Calculated properties

Li8Ge (I4/mmm) by PBEsol -> density of states within about 0.2 eV of the Fermi energy 0.329 states/eV per atom, elastic tensor component C11 46.51 GPa, elastic tensor component C12 5.15 GPa, elastic tensor component C13 9.01 GPa, elastic tensor component C33 57.48 GPa, elastic tensor component C44 15.89 GPa
cubic AgAuScY (No. 216) by HISS -> density of states within about 0.2 eV of the Fermi energy 0.522 states/eV per atom, average electron speed at the Fermi level 6.355 10⁵ m/s
tetragonal GaHfS (No. 129) by r2SCAN+rVV10 -> density of states within about 0.2 eV of the Fermi energy 0.344 states/eV per atom
cubic Co₂U (No. 227) by LDA -> density of states within about 0.2 eV of the Fermi energy 1.707 states/eV per atom, spin polarisation in the vicinity of the Fermi level 18.93 %, max. atomic spin moment m_s 0.513 Bohr magnetons
Pt8In (I4/mmm), (100) surface, 16.8 Å film by PBEsol -> density of states within about 0.2 eV of the Fermi energy 1.138 states/eV per atom
hexagonal AsPSc₂ (No. 194), (112̄0) surface, 9.4 Å film by r2SCAN -> density of states within about 0.2 eV of the Fermi energy 0.208 states/eV per atom
orthorhombic BPdPt₂ (No. 63), (100) surface, 6.7 Å film by HSE06 (remark: doubtful) -> density of states within about 0.2 eV of the Fermi energy 0.287 states/eV per atom
tetragonal AlGa₂Zr (No. 123), on the lattice of ZrZnGa2 by PBEsol+SOC -> density of states within about 0.2 eV of the Fermi energy 0.443 states/eV per atom, average electron speed at the Fermi level 7.137 10⁵ m/s
cubic GeLa₂Zn (No. 225) by PBEsol -> density of states within about 0.2 eV of the Fermi energy 0.717 states/eV per atom, average electron speed at the Fermi level 3.474 10⁵ m/s, Hill shear modulus 26.03 GPa, E_VRH 68.40 GPa, elastic tensor component C11 82.57 GPa, elastic tensor component C12 50.47 GPa
orthorhombic LaPtYZn (No. 38) by PBEsol -> density of states within about 0.2 eV of the Fermi energy 0.923 states/eV per atom, average electron speed at the Fermi level 2.908 10⁵ m/s, Hill shear modulus 21.02 GPa, E_VRH 57.67 GPa, orientationally averaged unscreened plasma frequency 3.442 eV, ρ × λ (directional average) 15.72 10⁻¹⁶ Ω m²
orthorhombic AgMoPd₄ (No. 47), +1.2% biaxial strain in the (010) plane by PBEsol -> density of states within about 0.2 eV of the Fermi energy 0.587 states/eV per atom, strain-induced change in total energy 2.954 meV per atom, mean in-plane stress (negative in compression) 2.632 GPa
CdSnN2 (I41/amd) by PBEsol -> density of states within about 0.2 eV of the Fermi energy 0.070 states/eV per atom, Hill shear modulus 73.30 GPa, E_VRH 189.4 GPa, elastic tensor component C11 249.1 GPa, elastic tensor component C12 142.9 GPa, elastic tensor component C13 108.8 GPa
orthorhombic AsGa₅N₃P (No. 44) by HLE17 -> density of states within about 0.2 eV of the Fermi energy 0.055 states/eV per atom
hexagonal Al₂Mn (No. 191) by r2SCAN (remark: not the ground state) -> density of states within about 0.2 eV of the Fermi energy 0.529 states/eV per atom, spin polarisation in the vicinity of the Fermi level -22.83 %, max. atomic spin moment m_s 3.501 Bohr magnetons
ZrNb3Fe (R3m) by HSE06 -> density of states within about 0.2 eV of the Fermi energy 0.806 states/eV per atom
TiNi3Zn2 (P4/mmm) by PBEsol+SOC -> density of states within about 0.2 eV of the Fermi energy 0.683 states/eV per atom
NbFeIrNi (Pmmm), -4.5% biaxial strain in the (001) plane, other dimensions held by PBEsol -> density of states within about 0.2 eV of the Fermi energy 0.803 states/eV per atom, average electron speed at the Fermi level 3.356 10⁵ m/s, spin polarisation in the vicinity of the Fermi level 2.59 %, max. atomic spin moment m_s 0.718 Bohr magnetons, E_MCA (positive: easy axis, negative: easy plane) 0.008 meV per atom, magnetocrystalline anisotropy energy density (positive for an easy axis) 0.108 MJ/m³
tetragonal Ge₃Pb (No. 115), -0.5% biaxial strain in the (110) plane by HSE06 -> density of states within about 0.2 eV of the Fermi energy 0.037 states/eV per atom
Zr2GeC MAX phase (P63/mmc), +1.5% biaxial strain in the (0001) plane by r2SCAN -> density of states within about 0.2 eV of the Fermi energy 0.382 states/eV per atom, strain-induced change in total energy 6.198 meV per atom, mean in-plane stress (negative in compression) 3.944 GPa
tetragonal perovskite O₃RuSr (No. 140), +2% uniaxial strain along [001], other dimensions held by mBEEF -> density of states within about 0.2 eV of the Fermi energy 0.250 states/eV per atom, spin polarisation in the vicinity of the Fermi level -95.50 %, max. atomic spin moment m_s 1.409 Bohr magnetons, strain-induced change in total energy 3.962 meV per atom, uniaxial stress (tension positive) 5.646 GPa; vs lab value: unstrained O3RuSr (Pnma): ordered moment 1.4 μB (for Ru, neutron powder diffraction)
delta-HfN, +1.8% shear strain between [110] and [001] by PBEsol -> density of states within about 0.2 eV of the Fermi energy 0.299 states/eV per atom, average electron speed at the Fermi level 10.97 10⁵ m/s, orientationally averaged unscreened plasma frequency 9.257 eV, ρ × λ (directional average) 6.581 10⁻¹⁶ Ω m², strain-induced change in total energy 1.291 meV per atom, σ_shear 2.063 GPa; vs lab value: HfN (Fm-3m): plasma energy 8.01 eV (film, 295 K, Drude-Lorentz fit to published optical spectra)
tetragonal In₂Rh (No. 123) by BEEF-vdW -> density of states within about 0.2 eV of the Fermi energy 0.541 states/eV per atom, average electron speed at the Fermi level 6.465 10⁵ m/s, Hill shear modulus 37.70 GPa, E_VRH 98.31 GPa, elastic tensor component C11 148.3 GPa, elastic tensor component C12 28.91 GPa
rhombohedral BiPdSn (No. 166) by rVV10 -> density of states within about 0.2 eV of the Fermi energy 0.540 states/eV per atom, Hill shear modulus 7.27 GPa, E_VRH 21.09 GPa, elastic tensor component C11 85.86 GPa, elastic tensor component C12 63.82 GPa, elastic tensor component C13 67.60 GPa
rhombohedral GeOV₂ (No. 160) by HSE06 (remark: doubtful: the cell isn't fully relaxed) -> density of states within about 0.2 eV of the Fermi energy 0.505 states/eV per atom, average electron speed at the Fermi level 1.958 10⁵ m/s